r2SCAN+rVV10 run on HfTeSe4, sheet finished: CBM depth below vacuum = 4.56 eV
r2SCAN+rVV10 run on Re(NH3)2O(OH)2·2H2O in P-1 (remark: the magnetic order is undecided) finished: magnetization M = 0.05 Bohr magnetons per atom
r2SCAN meta-GGA run on tetragonal SrMoO4 finished: high-frequency relative permittivity = 3.46, ionic part of the relative permittivity = 5.77, refr. index = 1.86, Δn = 0.002, below-gap reflectance = 0.090, high-frequency polarizability α_∞ = 9.43 Å³ per formula unit [experiment: refractive index = 1.94 (scheelite, single crystal)]
r2SCAN+U+rVV10 shifted to the HSE06 gap run on AgMnBr3 in C2/m finished: refractive index approximately perpendicular to (001) at a wavelength of 589 nm = 2.03, refractive index n_b at 589 nm = 2.09, index of refraction at 4° to the a-axis for a wavelength of 589 nm = 2.10
r2SCAN meta-GGA run on Sr2NiRh3As4 in P-4m2 finished: strontium electric field gradient (V_zz) = -0.57 ×10²¹ V/m², EFG asymmetry (Sr) = 0.28, Sr quadrupolar coupling constant C_Q (absolute value) = 4.20 MHz, highest nuclear quadrupole resonance frequency of strontium = 0.696 MHz, nickel electric field gradient (V_zz) = -0.25 ×10²¹ V/m², EFG asymmetry (Ni) = 0.00
DFT-LDA run on MgGeN2 in P3m1 finished: min. optical phonon freq. at Γ (imag. as negative) = 157.6 cm^-1
r2SCAN meta-GGA run on Ni5SbAs in P4/mmm (remark: metallic, and in good metals electrons carry most of the heat) finished: longitudinal speed of sound = 5.10 km s⁻¹, glass limit of κ_lat = 0.96 W m⁻¹ K⁻¹
HSE06 + spin-orbit coupling run on Sr2ScNbO6 in P21/c, holes finished: absolute Seebeck coefficient S(T = 300 K) at doping level N = 1e+18 cm⁻³ = 782 μV K⁻¹, absolute Seebeck coefficient S(T = 300 K) at doping level N = 1e+19 cm⁻³ = 584 μV K⁻¹, absolute Seebeck coefficient S(T = 300 K) at doping level N = 1e+20 cm⁻³ = 386 μV K⁻¹, absolute Seebeck coefficient S(T = 300 K) at doping level N = 1e+21 cm⁻³ = 195 μV K⁻¹
PET-OMATPES (a learned potential that was trained on r2SCAN), at its own relaxed structure and not DFT's run on pyrophanite (MnTiO3) in R-3 finished: volume per atom = 10.8 Å³ per atom [experiment: volume = 10.89 Å³/atom (diffraction)]
r2SCAN meta-GGA run on Y4SnCBi in Cmcm finished: ħω_p = 2.33 eV, rms electron group velocity at E_F = 3.09 ×10⁵ m/s, ρλ = 30.4 ×10⁻¹⁶ Ω m², ω_p,min = 2.30 eV, ω_p,max = 2.37 eV, resistivity scaling figure of merit ρλ for the best axis = 29.2 ×10⁻¹⁶ Ω m²
DFT-LDA run on Sn3Te4 in R-3m, on the lattice of Pt3Te4 finished: near-Fermi-level density of states (DOS, window half-width ≈ 0.2 eV) = 0.309 states/eV per atom
r2SCAN meta-GGA run on Ag5Hg4P8Cl5 in C2/m, (110) surface plane (remark: perhaps lowered by a distortion) finished: surface formation energy = 0.53 J m⁻²
r2SCAN meta-GGA run on Cu4Zn3Al2 in P-3m1 finished: ratio of absorption cross-section to particle volume for a small sphere suspended in water at wavelengths of 400 to 700 nm = 9.6 μm²/μm³, ratio of absorption cross-section to particle volume for a small sphere suspended in water at wavelengths of 700 to 1350 nm = 6.1 μm²/μm³
r2SCAN meta-GGA run on Y4Al5Si2 in P2/m finished: ħω_p = 3.29 eV, rms electron group velocity at E_F = 4.44 ×10⁵ m/s, ρλ = 21.9 ×10⁻¹⁶ Ω m², ω_p,min = 2.77 eV, ω_p,max = 3.63 eV, resistivity scaling figure of merit ρλ for the best axis = 18.4 ×10⁻¹⁶ Ω m²
r2SCAN+rVV10 with HSE06 band edges run on Mg(OH)2 on ZrNI finished: conduction band offset (top layer relative to the bottom layer) = 3.27 eV
r2SCAN meta-GGA run on YH3 in Fm-3m finished: absorptance averaged over the solar spectrum in the opaque limit = 63 %, light transmittance τ_v of a 10 nm layer = 34 %, avg. Im ε_inter for λ from 800 to 2500 nm = 7.9